First-principles data

| Compound | Space group | System | experiment | Functional | Remark | Result |
|---|---|---|---|---|---|---|
| C4H14CoN2O6P2 | C2/c | - | - | r2SCAN+rVV10 | - | stiffness coefficient c46 -2.4 GPa |
| Sn4CuPt3Ba2 | P-4m2 | +1.5% uniaxial strain along [001] | - | DFT-HSE06 | - | mean atomic volume 24 Å3/atom |
| Hf2TaCoSi4 | Pmm2 | - | - | DFT-PBEsol | - | formation energy per atom -0.5 eV/atom |
| Rb3PO3S | R3c | - | - | DFT-r2SCAN | - | formation energy per atom -2.1 eV/atom |
| CaLaPuN3 | P21/m | - | - | DFT-r2SCAN | - | energy above hull (E_hull) 26 meV per atom; E_coh 5.39 eV/atom; crystallographic density D_x 7.87 g/cm³; DFT+SOC formation energy -1.453 eV/atom |
| Cu2MgSiS4 | Pmn2_1 | Sb_Mg, 1 in 4 | - | OFR2 | doubtful: it includes the strain energy of another functional's geometry | substitution energy E_sub 4.1 eV |
| body-centered tetragonal indium | - | - | volume = 26.14 Å³/atom (diffraction) | r2SCAN+D3 | - | mean atomic volume 26 Å3/atom |
| Ba2(H2PO3)2(C2O4) | C2/c | - | - | r2SCAN+rVV10 | - | number of 3p electrons per phosphorus atom in filled states 1.5; occupied P 3p band center relative to the valence band maximum -5.16 eV; number of 2p electrons per oxygen atom in filled states 5.0; occupied O 2p band center relative to the valence band maximum -2.79 eV |
| RhCoCa3O6 | C2/c | - | - | r2SCAN+U | - | separation of the two highest valence bands in the VBM spin channel 0.00 eV |
| Fe6MnV5 | Cmmm | - | - | DFT-r2SCAN | - | principal EFG component V_zz at the Mn site 0.20 ×10²¹ V/m²; η_Q(Mn) 0.66; Mn quadrupolar coupling constant C_Q (absolute value) 1.60 MHz; highest ν_NQR(Mn) 0.446 MHz |
| Nb2ZrHfN4 | P3m1 | - | - | DFT-HSE06 | doubtful: it includes the strain energy of another functional's geometry | formation energy per atom -1.5 eV/atom |
| Sc2Pd4GaSn | R-3m | - | - | DFT-r2SCAN | - | N(E_F) including spin-orbit coupling 0.46 per eV per atom |
| Al2Ga4N5P | Cm | - | - | SevenNet-l3i5 (machine-learned potential) | - | θ_D from elastic constants 546.1 K |
| TlSb (thallium antimonide) | C2/m | - | - | r2SCAN+rVV10 | - | N(E_F) including spin-orbit coupling 0.33 per eV per atom |
| SrPbO3 (strontium plumbate) | C2/m | - | SrPbO3 (Pnma): band gap = 1.76 eV (optical) | DFT-HSE06 | - | calculated band gap E_g 2.2 eV |
| TbNbO4 (terbium niobate) | C2/c | at 300 K | - | DFT-r2SCAN | - | intragranular κ_lat along the a axis (grain size 100 nm) 3.8 W/m·K; lattice thermal conductivity along the b axis within a single 100 nm grain 3.0 W/m·K; lattice thermal conductivity along the c axis within a single 100 nm grain 4.1 W/m·K |